Computed values

crystal, symmetry, case, functional, remark, result, lab value
TiWC2, "R-3m, No. 166", -, DFT (r2SCAN), -, bulk elastic modulus 324 GPa, -
Mn2Al9(0 1 0) surface, "P21/c, No. 14", "top layer Al, then MnAl", DFT (r2SCAN), -, work function Φ 4.18 eV, -
NdMg4Ga2, "P42/mnm, No. 136", -, DFT (r2SCAN), -, volumetric mass density 4.08 g cm⁻³; decomposition energy (negative if stable) 34 meV atom⁻¹; total DOS at the Fermi energy 0.48 per eV per atom, -
ordered Mo0.5W0.5Si2, "P4/nmm, No. 129", -, DFT-PBEsol, -, calculated energy band gap 0.00 eV, -
Sr3PbTe4, "P4/mmm, No. 123", -, r2SCAN+rVV10, -, electron eff. mass (ab plane) 0.15 m₀; electron effective mass along the c axis 4.3 m₀, -
C20H14BN, "P21, No. 4", -, r2SCAN+rVV10, -, average partial charge on carbon by Bader partitioning -0.06 e; average partial charge on hydrogen by Bader partitioning 0.05 e; average partial charge on boron by Bader partitioning 2.10 e; average partial charge on nitrogen by Bader partitioning -1.57 e, -
Li2CuTaSe4, P-42m, -, r2SCAN+SOC, -, valence-band spin-splitting energy 0.00 meV; spin-orbit-induced spin splitting in the conduction band 11 meV; spin-splitting strength α in the conduction band 0.25 eV Å, -
TiPdPtAu, "I-4m2, No. 119", -, DFT-PBEsol, -, wavenumber of the lowest-lying optical phonon at the Brillouin zone centre (negative if imaginary) 128.7 cm^-1; phonon-limited basal-plane resistivity at room temperature 12.61 uOhm cm; phonon-limited resistivity along the c axis at room temperature 6.893 uOhm cm; dimensionless electron–phonon coupling λel-ph 0.147; 300 K electron mean free path 15.58 nm, -
ordered Sr0.25Ca0.75SnO3, "Pm, No. 6", -, DFT (r2SCAN), signs depend on the cell's orientation, piezoelectric stress constant (e31) -0.02 C/m2; piezoelectric stress constant (e32) 0.00 C/m2; piezoelectric stress constant (e33) -0.05 C/m2; piezoelectric stress constant (e35) -0.03 C/m2, -
zincite (ZnO), -, P_i center, r2SCAN with HSE06 band edges, further charges may be stable, no-phonon line energy for hole trapping by the defect in charge state +1 1.95 eV; Franck–Condon relaxation energy on hole trapping by the +1 charge state 0.79 eV; mean energy of the phonons coupled to hole capture by a centre of charge +1 63 meV; lower limit on the Huang–Rhys factor for hole capture by a center of charge +1 12.6; crossing-point barrier for nonradiative multiphonon hole capture by the center in charge state +1 0.42 eV; photoluminescence peak energy for radiative recombination of a valence-band hole with the defect in charge state +1 1.16 eV, -
Ga3Al2N4Sb, Cm, -, DFT-PBEsol, -, volumetric mass density 5.522 g cm⁻³; average nearest-neighbor distance ⟨dNN⟩ 2.010 Å; unit cell dimension a 11.12 Å; b 3.227 Å; lattice parameter c 8.463 Å; conventional unit-cell parameter β 119.2 degrees, -
Ba3Fe2O6, "P21/c, No. 14", -, r2SCAN+U, -, bulk elastic modulus 46 GPa, -
AgCu3O2, "R-3m, No. 166", "Sr_Ag center, at the allowed chemical potentials that minimize its formation energy", r2SCAN with HSE06 band edges, further charges may be stable, formation energy for EF in the middle of the band gap 1.47 eV, -
Sc3Pd4Ag, "R-3m, No. 166", -, DFT (r2SCAN), -, spectral width of the hyperbolic regime 0.00 eV; ⟨ε2^inter⟩ (800–2500 nm) 26, -
Ba2ThBe2As4, "C2/m, No. 12", -, r2SCAN+rVV10, -, E_hull 50 meV atom⁻¹; cohesive energy (E_coh) 4.52 eV per atom; volumetric mass density 6.02 g cm⁻³; ΔEf with SOC -1.099 eV per atom, -
Rb3Np2O5F2, "I4/mmm, No. 139", -, r2SCAN shifted to the HSE06 gap, -, RI at 589 nm (polarization ⊥ c) 2.08; refractive index along the c axis at 589 nm 1.83, -
KNa2AuO2, "Pnnm, No. 58", -, DFT (r2SCAN), -, valence-band separation Ev1 − Ev2 0.00 eV, -
BaTaO3, Pm-3m, -, "r2SCAN, from the Fermi surface", -, average Drude plasma frequency 4.89 eV, -
Zn4Se3S, P-43m, "temperature: 600, bands: hse06, doping: 19", "Boltzmann transport at a constant relaxation time (r2SCAN's bands fitted to HSE06's, with spin-orbit coupling)", -, "thermoelectric power from the band structure alone for 10¹⁹ electrons/cm³ at 600 K -163 μV/K; conductivity mass of electrons (n = 10¹⁹ cm⁻³, T = 600 K) 0.18 m₀; Fermi surface complexity factor at an electron concentration of 10¹⁹ cm⁻³ and 600 K 0.9; power factor S²σ at optimal electron doping at 600 K for a relaxation time of 10 fs 4.3 μW/(cm K²); maximum n-type power factor along the best axis at 600 K (τ = 10 fs) 4.3 μW/(cm K²); best-to-worst-axis S²σ ratio at 600 K, at the electron concentration that maximises the best-axis S²σ 1.0", -
NaSm3Ti2Sb2O14, C2/m, -, DFT (r2SCAN), 4f levels left out, E_hull 0.0 meV atom⁻¹; volumetric mass density 6.29 g cm⁻³; ΔEf with SOC -2.929 eV per atom, -
orthorhombic perovskite BaHfS3, -, -, r2SCAN+rVV10, -, heat of formation -2.17 eV per atom, -
CoTi3V2(PO4)6, "P1, No. 1", -, r2SCAN+U, -, Co 3d orbital occupancy per atom 7.2; centre of gravity of the occupied Co 3d states with respect to the top of the valence band -3.00 eV; Ti 3d orbital occupancy per atom 1.9; centre of gravity of the occupied Ti 3d states with respect to the top of the valence band -6.16 eV; V 3d orbital occupancy per atom 3.4; centre of gravity of the occupied V 3d states with respect to the top of the valence band -0.86 eV, -
Ti3PtGa2, P4/mmm, -, DFT (r2SCAN), -, 3d-projected local density of states at the Fermi level per eV per titanium atom 0.73; 5d-projected local density of states at the Fermi level per eV per platinum atom 0.14; 4s-projected local density of states at the Fermi level per eV per gallium atom 0.011; 4p-projected local density of states at the Fermi level per eV per gallium atom 0.12, -
Rb3La2ErSe6, "C2/m, No. 12", -, hybrid DFT (HSE06), 4f levels left out, calculated smallest valence-to-conduction band separation at the same k-point 3.22 eV, -
B-type Er2SiO5, -, -, DFT (r2SCAN), -, avg. on-site spring constant k of Er 255 N/m; avg. on-site spring constant k of Si 751 N/m; avg. on-site spring constant k of O 272 N/m, -
27R-SiC, "R3m, No. 160", uniaxially strained by -1% along [0001], DFT (r2SCAN), -, wavenumber of the lowest-lying optical phonon at the Brillouin zone centre (negative if imaginary) 104.0 cm^-1; ⟨ε∞⟩ 6.593; zero-frequency electronic refractive index (directional average) 2.568; birefringence (ne − no) 0.032, "unstrained SiC (6H, P63mc): refractive index = 2.655; unstrained SiC (phase not stated): electronic permittivity = 6.7 (approximate), size of the birefringence = 0.043 (visible)"
PmOI, P4/nmm, -, r2SCAN+rVV10, 4f levels left out, E_hull 0.0 meV atom⁻¹; volumetric mass density 6.38 g cm⁻³; ΔEf with SOC -2.996 eV per atom, -
Ir, P63/mmc, -, PBEsol+SOC, -, Eliashberg coupling constant λ 0.46; partial λ of the lowest three phonon branches relative to λ_tot 29 %; critical temperature for superconductivity 0.87 K; anisotropic Tc 0.93 K; McMillan Tc 0.96 K; Allen-Dynes superconducting critical temperature 0.97 K, "Ir (Fm-3m): superconducting temperature = 0.112 K; Ir (phase not stated): electron–phonon coupling constant = 0.34 (by McMillan's formula, from Tc and Debye temperature, mu* = 0.13)"
PdPt7Ge2, "Cm, No. 8", -, DFT (r2SCAN), -, wavenumber of the lowest-lying optical phonon at the Brillouin zone centre (negative if imaginary) 48.88 cm^-1, -
InGaBAlP4, Pm, -2.4% uniaxial strain along [001], hybrid DFT (HSE06), -, maximum first-shell bond length around phosphorus 2.490 Å; mean transverse strain ε_trans 0.649 %, -
Fe3O4, R-3, -, hybrid DFT (HSE06), -, calculated energy band gap 2.40 eV, -
B2 RuTi, Pm-3m, -, WC, -, "near-Fermi-level density of states (DOS, window half-width ≈ 0.4 eV) 0.290 states/eV per atom", -